Computed values

r2SCAN+rVV10 run on YSc2Sb in Cmcm finished: density of states at the Fermi level = 0.56 per eV per atom
DFT (r2SCAN) run on Hf4NiAuP2 in Pm finished: principal component of the electric field gradient at the nickel site = -3.31 ×10²¹ V/m², Ni quadrupolar asymmetry parameter η_Q = 0.04, magnitude of the Ni quadrupole coupling constant = 13.0 MHz, highest Ni NQR frequency = 6.48 MHz
r2SCAN + spin-orbit coupling run on Cu2MnAlTe4 in I-42m finished: m_orb(Cu) for M ∥ c = -0.003 Bohr magnetons, Cu orbital magnetic moment (spin quantization axis along a) = -0.008 Bohr magnetons
r2SCAN+rVV10 run on MgAuInSe3 in P1 finished: calculated energy band gap = 1.54 eV
HSE06 + spin-orbit coupling run on Y3CuSiS7 in P6_3, holes finished: thermopower at 900 K for a doping level of 1e+18 cm⁻³ = 724 μV K⁻¹, thermopower at 900 K for a doping level of 1e+19 cm⁻³ = 525 μV K⁻¹, thermopower at 900 K for a doping level of 1e+20 cm⁻³ = 328 μV K⁻¹, thermopower at 900 K for a doping level of 1e+21 cm⁻³ = 140 μV K⁻¹
DFT (r2SCAN) run on Fe2NiPt in Pmmm finished: interband ε_2 at 0.5 eV = 46, interband ε_2 at 0.75 eV = 23, interband ε_2 at 1 eV = 16, interband ε_2 at 1.25 eV = 19, interband ε_2 at 1.5 eV = 24, interband ε_2 at 2 eV = 31
DFT (r2SCAN) run on BaWTeO5F2 in P2_1/c finished: phonon free energy F_ph(50 K) = 60 meV atom⁻¹, phonon free energy F_ph(100 K) = 57 meV atom⁻¹, phonon free energy F_ph(200 K) = 44 meV atom⁻¹, phonon free energy F_ph(298 K) = 22 meV atom⁻¹, phonon free energy F_ph(600 K) = -81 meV atom⁻¹, phonon free energy F_ph(1000 K) = -274 meV atom⁻¹
r2SCAN + spin-orbit coupling run on Ag2ScAlTe4 in I-4 finished: SOC-induced valence-band spin splitting = 87 meV, valence-band spin-splitting constant = 0.23 eV Å, CB spin splitting = 0.00 meV
DFT (r2SCAN) run on La2Sc2Ge2H in I4/mmm finished: interband ε_2 at 3 eV = 11, interband ε_2 at 5 eV = 8.6
DD-RSH-CAM run on LaPS in Pnma, S vacancy, site 4c at 0.01 0.25 0.31 finished: (+2/+1) charge transition level above the VBM = 0.68 eV, (+2/+1) charge transition level below the CBM = 0.07 eV, (+1/0) charge transition level above the VBM = 0.74 eV, (+1/0) charge transition level below the CBM = 0.02 eV
r2SCAN+rVV10 run on AgIn4AlTe8 in P-42m, at 300 K finished: cubic-to-harmonic force ratio in percent at classical thermal displacements = 21, percentage of the inverse lifetime of heat-carrying phonons due to four-phonon collisions = 19, percent of lattice heat conduction due to interband phonon tunneling = 5
DFT (r2SCAN) run on RhSbS in P2_13 (remark: signs depend on the cell's orientation) finished: linear electrooptic coefficient r41 (electronic only) = 0.43 pm/V
r2SCAN+U+rVV10 run on Mn5CrO12 in C2/m finished: B/G = 1.72, longitudinal wave speed c_L = 5.58 km/s, speed of sound (transverse waves) = 3.19 km/s, v_m = 3.55 km/s, T_Debye = 483 K, minimum lattice contribution to the thermal conductivity = 1.4 W/m·K
DFT (r2SCAN) run on Magnéli phase V6O11 finished: volumetric mass density = 4.72 g cm⁻³, signed distance to the hull of all other phases (positive above) = 0 meV atom⁻¹, cohesive energy E_c = 6.15 eV atom⁻¹, density of states at the Fermi energy = 0.27 per eV per atom
PBEsol+DMFT run on Co4AgRu5 in P4/mmm, -1% uniaxial strain along [100] finished: largest long-lived d-shell local moment in the paramagnetic state = 0.449 Bohr magnetons, maximum instantaneous local moment of a d shell = 1.587 Bohr magnetons, quasiparticle mass renormalisation = 1.562
DFT (r2SCAN) run on Y4Cu3AgSe8 in P3m1 finished: volume per atom = 23.9 A^3/atom
DFT (r2SCAN) run on Ti2PtAs2 in P6_3/mmc finished: abs. cross section per particle volume (small sphere in water, 400–700 nm) = 16 μm²/μm³, abs. cross section per particle volume (small sphere in water, 700–1350 nm) = 5.6 μm²/μm³
HSE06 + spin-orbit coupling run on InP/In0.6875Al0.3125P on In0.5625Al0.4375P(001) finished: CBO (second layer relative to the first layer) = 0.452 eV, VBO (first layer relative to the second layer) = 0.250 eV, calculated band gap of the first layer = 1.42 eV, calculated band gap of the second layer = 2.12 eV
r2SCAN+rVV10 run on Tl2PbSiTe4 in I-42m finished: E above hull = 23 meV atom⁻¹, cohesive energy E_c = 3.13 eV atom⁻¹, volumetric mass density = 7.24 g cm⁻³, formation energy per atom including spin-orbit coupling = -0.244 eV atom⁻¹
DFT (PBEsol) run on Ta3TiRh2 in P4mm (remark: without LO-TO splitting) finished: maximum zone-center phonon frequency (no LO-TO splitting) = 263 cm⁻¹
hybrid DFT (HSE06) run on rhombohedral boron nitride, uniaxial strain ∥ [11-20]: -2% finished: calculated minimum direct band gap = 6.138 eV; vs experiment: BN (hexagonal (layered), P63/mmc): smallest direct gap 6.42 eV (film, 300 K, photocurrent excitation spectroscopy)
DFT (r2SCAN) run on Hf2TiZn6 in P6/mmm finished: hafnium 5d occupation number per atom = 3.7, hafnium 5d band centre (filled states only, Fermi level at zero) = -2.04 eV, titanium 3d occupation number per atom = 3.2, titanium 3d band centre (filled states only, Fermi level at zero) = -1.32 eV, zinc 3d occupation number per atom = 9.9, zinc 3d band centre (filled states only, Fermi level at zero) = -7.35 eV
DFT (r2SCAN) run on C15 HfFe2 finished: unscreened Drude plasma frequency ħω_p = 3.93 eV, lowest bulk plasmon energy = 18.74 eV, solar-weighted absorptance of an optically thick sample = 41 %, visible light transmission (VLT) through a 10 nm film = 15 %, ⟨ε_2^inter⟩ (800–2500 nm) = 32
DFT (r2SCAN) run on YZrAg6 in Pmm2 finished: L* (CIELAB colour) = 77, CIELAB a* (+ red, − green) = 3, CIELAB yellow-blue coordinate b* = 6, chroma C* = 7